barium sulfide (BaS₂) in I4/mcm | r2SCAN+rVV10 | atomic volume: 27.3 Å^3/atom; vs measured: BaS2 (C2/c): volume 29.04 Å³/atom (diffraction)
CuVO4 in Imma | HSE06+SOC | 900 K thermoelectric power (TEP) without doping: 265 μV K⁻¹
LaMg5Cu2 in Immm | r2SCAN | ε_2^inter(3 eV): 8.4 | ε_2^inter(5 eV): 3.0
intermetallic ZrRuCoMg in F4̄3m | PBEsol (remark: without LO-TO splitting) | highest optical phonon frequency at Γ: 318 cm-1
sodium lithium chloride (Na₂LiCl₂) in P3̄m1 | r2SCAN+rVV10 | volumetric mass density: 1.79 g cm⁻³ | energy relative to competing phases: 56 meV/atom | cohesive energy E_c: 2.96 eV per atom | Fermi-level density of states: 0.11 per eV per atom
YSbSe in I4/mmm | r2SCAN+rVV10 | atomic volume: 25.2 Å^3/atom
CaMn3Al9 in C2/m | r2SCAN | largest atomic magnetic moment: 2.83 Bohr magnetons | μ_0M: 0.00 T | spin polarization ratio at the Fermi energy (absolute value): 0.00 % | ferromagnetic stabilization energy relative to the lowest competing magnetic order: -13 meV per magnetic atom
tetragonal Nb₄N₃ | r2SCAN | atomic volume: 11.9 Å^3/atom
intermetallic BaAg₂Ga in R3̄m | HSE06 | softest optical mode frequency at q = 0 (negative if unstable): 34.61 cm-1
CdCu₂SiSeS₃ in Cm | r2SCAN+rVV10 | maximum M_2 (longitudinal acoustic mode): 13.00 10⁻¹⁵ s³/kg | largest Brillouin scattering figure of merit n⁷p²/ρv: 401 10⁻⁹ m² s/kg | dn_avg/dP: -0.24 10⁻³ per GPa | largest stress-optical coefficient: 36.56 per TPa
MoTeSe in P-3m1 | r2SCAN+rVV10 | total magnetic moment per atom: 0.00 Bohr magnetons per atom
intermetallic Sr₂Ag in C2/m | PET-OMAD-S (machine-learned potential) | softest optical mode frequency at q = 0 (negative if unstable): 48.95 cm-1
orthorhombic ZrCaO₃, Ca_Zr center | r2SCAN with HSE06 band edges (remark: further charges may be stable) | unpaired electron count at charge +2: 0.00 | unpaired electron count at charge -1: 1 | unpaired electron count at charge -2: 0.00
tetragonal W₅Si₃(110)/trigonal SnSe₂(0001) | r2SCAN+rVV10 (remark: this method failed a lab check: work of separation) | work of separation W_sep: 2.74 J/m^2
cesium barium cadmium oxide (Cs₂BaCd₂O₄) in C2/m, (010) surface, film thickness 5.9 Å | rVV10 | computed VBM–CBM gap: 1.55 eV
AlLuCO in P6₃mc | r2SCAN | Lu 5d orbital occupancy per atom: 1.6 | centroid of the occupied Lu 5d PDOS (E_VBM = 0): -4.31 eV | Lu 4f orbital occupancy per atom: 14 | centroid of the occupied Lu 4f PDOS (E_VBM = 0): -3.69 eV | Al 3p orbital occupancy per atom: 1.3 | centroid of the occupied Al 3p PDOS (E_VBM = 0): -5.25 eV
(110)-oriented Gd₂Ge₂O₇ surface in C2/m, film thickness 16.6 Å | r2SCAN+SOC (remark: doubtful: it includes the strain energy of another functional's geometry) | surface energy σ: 0.96 J/m^2
MoSeS in P-3m1 | r2SCAN+SOC (remark: The undoped crystal's own electrons and holes change the coefficient by 10 μV/K or more up to 10¹⁹ per cm³ at 900 K, and the second set's often at heavier doping and lower temperature too. Those values hang on the gap, and on giving electrons and holes the same relaxation time. r2SCAN usually makes a gap too narrow. HSE06 gives these bands a gap of 1.29 eV) | intrinsic carrier concentration at 600 K: 4.2e+16 cm^-3 | intrinsic carrier concentration at 900 K: 1.3e+18 cm^-3
chalcopyrite MgSnAs2 in I-42d | GW (G₀W₀@r2SCAN) | computed VBM–CBM gap: 1.49 eV
Sr(VO)2(AsO4)2 in P212121 | r2SCAN+U | bulk modulus B: 87 GPa
barium ytterbium antimonide (BaYb₂Sb₂) in P3̄m1 | HSE06 | computed direct gap E_g^dir: 1.50 eV | computed band gap in the presence of spin-orbit coupling: 0.96 eV | computed minimum vertical band gap in the presence of SOC: 0.97 eV
lanthanum tantalum oxide (LaTa₃O₉) in Pnma, La_Ta center, 8d: 0.22, 0.0, 0.28 | r2SCAN with HSE06 band edges | (-2/+2) transition level above the valence band: 1.16 eV | (-2/+2) transition level below the conduction band: 3.13 eV
potassium molybdenum oxide (K₃MoO₅) in C2/c | r2SCAN+U | shear modulus G: 15 GPa | Young modulus: 38 GPa
perovskite RuCaO₃, isolated Co impurity | r2SCAN (remark: it replaces Ru) | dissolution energy at saturation: -0.15 eV | ΔV: -0.3 Å³ per solute atom | impurity magnetic moment: -2.3 Bohr magnetons